Computed values

Compound	Symmetry	System	measured	Functional	Remark	Result
IrCu5Ga2	Pbam	-	-	r2SCAN	-	formation energy from the elements -0.15 eV per atom
ThCoGe	Cmcm	-	-	r2SCAN	-	net magnetization 0.26 μB/atom
VPS4	P-1, No. 2	-	-	r²SCAN+rVV10	-	antiferromagnetic transition temperature 20 K; magnetic transition temperature (MFA) 71 K; ΘCW 48 K; magnon bandwidth W 40 meV; speed of the fastest magnons 3.4 km s⁻¹; spin-wave velocity along the slowest direction 0.29 km s⁻¹
Tl2TeO6	P321, No. 150	-	-	r2SCAN	-	electronic contribution to the dielectric constant from r2SCAN 5.97
Ag2Cr2O7 (disilver dichromate)	P-1, No. 2	-	-	GW (G₀W₀@r²SCAN)	-	calculated energy gap 2.46 eV
BaPt4Si4	I4/m, No. 87	barium-site strontium, 1 out of 4	-	r2SCAN	-	lattice parameter along the a axis 8.472 Å; unit-cell parameter c 4.611 Å; average distance from the impurity site to the 24 nearest atoms 3.724 Å; ΔV_atom/V_atom -0.640 %
Cs2KBr3	P-3m1, No. 164	-	-	r²SCAN+rVV10	-	electron effective mass 0.39 m0
Nd3VO4Se3	Pm, No. 6	-	-	r2SCAN	4f levels left out	E_hull 135 meV/atom; crystallographic density Dx 6.13 g/cc; total moment (4f moments not included) 2 μB per formula unit
BaIn11Ga	C2/m	-	-	r2SCAN	-	5d-projected local density of states at the Fermi level per eV per barium atom 0.45; 5s-projected local density of states at the Fermi level per eV per indium atom 0.12; 5p-projected local density of states at the Fermi level per eV per indium atom 0.31; 4s-projected local density of states at the Fermi level per eV per gallium atom 0.13; 4p-projected local density of states at the Fermi level per eV per gallium atom 0.30
HfCo12B6	R-3m, No. 166	-	-	r2SCAN	-	on-site magnetic moment m_Hf -0.17 μ_B; on-site magnetic moment m_B -0.06 μ_B
Ba3NF3	P21/m	F vacancy, site 2e at 0.65 0.25 0.61	-	r²SCAN with HSE06 band edges	further charges may be stable	zero-phonon line energy E_ZPL for capture of a hole by the defect with charge 0 1.32 eV; structural relaxation energy after a defect of charge 0 captures a hole 0.59 eV; mean phonon energy Eph for capture of a hole by the 0 charge state 29 meV; HR factor S, lower limit (h⁺ capture, charge state 0) 20.0; classical barrier for nonradiative hole capture in charge state 0 0.23 eV; free-to-bound emission peak (radiative hole capture, initial q = 0) 0.73 eV
C9H9NO2	P-1	-	-	r²SCAN+rVV10	-	hydrostatic pressure coefficient of the energy gap -45.4 meV/GPa; calculated slope of Eg versus the natural logarithm of volume 0.52 eV; calculated dE_g^dir/d ln V 1.64 eV; K 11.6 GPa
Ta8Nb2C5	P-1	Ti substituting for Ta (site 1 of 4), 1 in 16	-	r2SCAN	-	density of electronic states g(E) within roughly 0.4 eV on either side of the Fermi level 0.278 states/eV per atom
LaMg2NbN4	Pmn21, No. 31	hydrogen interstitial	-	HSE06	-	(+/-) defect level above the top of the valence band 2.45 eV; (+/-) defect level below the bottom of the conduction band 1.06 eV
ilmenite-type magnesium metagermanate	R-3, No. 148	oxygen-site nitrogen	-	r²SCAN with HSE06 band edges	further charges may be stable	PL FWHM (300 K, hole capture, initial charge -1) 0.70 eV
KBiSe2	R-3m, No. 166	300 K	-	r²SCAN+rVV10	-	lattice thermal conductivity along the a axis 2.0 W/(m·K); b-axis lattice thermal conductivity 2.0 W/(m·K); κ_lat (c axis) 1.4 W/(m·K)
Nb2SiTe4	P21/c	-	Nb2SiTe4 (monoclinic layered, P21/c): band gap = 0.3 eV (single crystal, 77 K, ARPES)	HSE06	-	calculated minimum direct energy gap 0.59 eV; calculated band gap with SOC 0.35 eV; calculated smallest direct gap including spin–orbit coupling (SOC) 0.57 eV
monoclinic zirconium(IV) oxide	P21/c, No. 14	zirconium-site lanthanum adjacent to zirconium-site aluminum	-	HSE06	-	complex binding energy for Fermi level in the middle of the gap (positive = bound) 0.39 eV; complex binding energy for Fermi level at the conduction band minimum (positive = bound) 0.39 eV
LiK2AlCl6	Fm-3m, No. 225	-	-	HSE06	-	calculated smallest direct gap 5.553 eV
GaAlF4	C2/m, No. 12	-	-	r²SCAN + SOC	-	valence-band spin splitting 0.00 meV; linear-in-k valence-band spin-splitting parameter 0.00 eV Å; conduction band spin-splitting energy 0.00 meV; spin-splitting coefficient αCB 0.00 eV Å
rhombohedral dibismuth triselenide	-	selenium antisite on the bismuth site	-	r²SCAN+rVV10 with HSE06 band edges	further charges may be stable	zero-phonon line energy E_ZPL for capture of a hole by the defect with charge 0 0.43 eV; structural relaxation energy after a defect of charge 0 captures a hole 0.41 eV; mean phonon energy Eph for capture of a hole by the 0 charge state 8 meV; HR factor S, lower limit (h⁺ capture, charge state 0) 52.1; classical barrier for nonradiative hole capture in charge state 0 0.00 eV
Fe2CoNiB4	Amm2, No. 38	(010) biaxial strain, ε = -1%	-	PBEsol+DMFT	-	calculated energy gap 0.00 eV
CsMnScCl6	P312, No. 149	-	-	r²SCAN+U+rVV10	-	mean combined spin moment of each Mn atom and the polarization it induces 5 μ_B
P-1 HfZrO4(101) [baddeleyite (-101)] on P21 Te2O5(001)	-	-	-	r²SCAN+rVV10 with HSE06 band edges	-	ΔEv (HfZrO4 relative to Te2O5) 0.04 eV; ΔEc (HfZrO4 relative to Te2O5) 2.08 eV